Calculated properties

## LiNbO3-type zinc metatitanate
HSE06 results
volume: 10.3 Å³/atom

## HfPtS<sub>3</sub>Te (P3m1, #156)
vdW-DF-C09 results
volume: 22.0 Å³/atom

## La2MgGa6 (P-3m1)
r2SCAN results
volume: 21.2 Å³/atom

## RhV (P4/mmm, #123), under uniaxial strain of -1% in the [100] direction
PET-OMat-S (machine-learned potential) results
volume: 13.6 Å³/atom
observed: unstrained RhV (P4/mmm): volume = 13.58 Å³/atom (diffraction)

## S<sub>3</sub>Sc<sub>6</sub>Se<sub>2</sub> (C2/m, #12)
PET-MAD-S 1.6 (machine-learned potential) results
volume: 19.6 Å³/atom

## AgRh<sub>2</sub>Y<sub>6</sub> (Immm, #71)
r2SCAN results
volume: 25.7 Å³/atom

## Fr2AgGaF6 (Fm-3m)
r2SCAN results
volume: 17.6 Å³/atom

## Al<sub>3</sub>CuPd (Cmc2<sub>1</sub>, #36)
r2SCAN results
volume: 14.2 Å³/atom

## tantalum trichloride (TaCl<sub>3</sub>) (C2/m, #12)
MS2 results
volume: 25.0 Å³/atom
observed: TaCl3 (Fd-3m): volume = 41.17 Å³/atom (diffraction)

## BiCu2Te2 (P63/mmc)
r²SCAN+rVV10 results
volume: 23.8 Å³/atom

## YAl7N8 (Cm)
r2SCAN results
volume: 11.3 Å³/atom

## CuFeMnO<sub>4</sub> (P4<sub>1</sub>22, #91)
r²SCAN+U results
volume: 10.5 Å³/atom

## CuMnO<sub>6</sub>Sr<sub>4</sub> (C2/m, #12)
r2SCAN results
volume: 14.6 Å³/atom

## FeF<sub>2</sub>·2H<sub>2</sub>O (C2/m, #12)
r²SCAN+U+rVV10 results
volume: 8.5 Å³/atom

## Cr<sub>3</sub>Si<sub>2</sub>V<sub>3</sub> (R32, #155)
r2SCAN results
volume: 11.9 Å³/atom

## CoGa<sub>2</sub>Mg<sub>8</sub> (C2/m, #12)
r2SCAN results
volume: 19.7 Å³/atom